Calculated properties

| Compound | Space group | experiment | Functional | Formation enthalpy [eV atom⁻¹] |
|---|---|---|---|---|
| PtAu | Cmmm | - | r2SCAN | 0.04 |
| V2ThSrO8 | I-4 | - | r2SCAN+U | -3.14 |
| Mg2Bi4NaO4F9 | Cc | - | HSE06 | -2.45 |
| FeCo2Al4 | I4/mmm | - | MACE-MPA-0 (machine-learned potential) | -0.44 |
| Bi2Cu | C2/m | - | r2SCAN+rVV10 | 0.14 |
| CuCeSrSe2S | Cmcm | - | r2SCAN+rVV10 | -1.83 |
| SnCo2La2C | Immm | - | r2SCAN | -0.37 |
| ScBP2 | I-42d | - | r2SCAN | -0.64 |
| Cu2CdPbSTe3 | Cm | - | HSE06 | -0.30 |
| Ag2ClF | Cmce | - | r2SCAN | -0.86 |
| BiTe | P-3m1 | formation enthalpy -34 kJ/mol (298 K, EMF of concentration cells) | r2SCAN+rVV10 | -0.23 |
| Ag2Pd7Sr3 | R-3m | - | r2SCAN | -0.54 |